Compound  Space group  Functional  Incompressibility [GPa]  expt.
ZnPt6Y  P4/mmm, No. 123  r2SCAN meta-GGA  207  -
ZnRb2I3Cl  Immm, No. 71  SevenNet-l3i5 (machine-learned potential)  12  -
Ga3CuHf2  Cm, No. 8  r2SCAN meta-GGA  135  -
Cr3Zr  R-3m, No. 166  r2SCAN meta-GGA  84  -
D1a Ni4W  -  DFT (PBEsol)  265  -
FeB-type CuY  Pnma, No. 62  r2SCAN meta-GGA  72  CuY (Pm-3m): bulk modulus 70.5 GPa (single crystal, from single-crystal elastic constants)
BPON2  Cc, No. 9  r2SCAN meta-GGA  183  -
Rh5W3  Amm2, No. 38  r2SCAN meta-GGA  311  -
Pt13Fe3  Amm2, No. 38  r2SCAN meta-GGA  245  -
V2Si  Pnma, No. 62  r2SCAN meta-GGA  142  -
AgYSrSe2S  Cmcm, No. 63  r2SCAN meta-GGA  53  -
VO  Pmmn, No. 59  r2SCAN+U  180  -
Mn4InSnC2  P-6m2  r2SCAN meta-GGA  110  -
Ga26ZnN27  F-43m, No. 216  r2SCAN meta-GGA  194  -
Al2Au3NiZr2  P3m1, No. 156  r2SCAN meta-GGA  151  -
YLaSbO4I  I4/mmm, No. 139  SevenNet-l3i5 (machine-learned potential)  55  -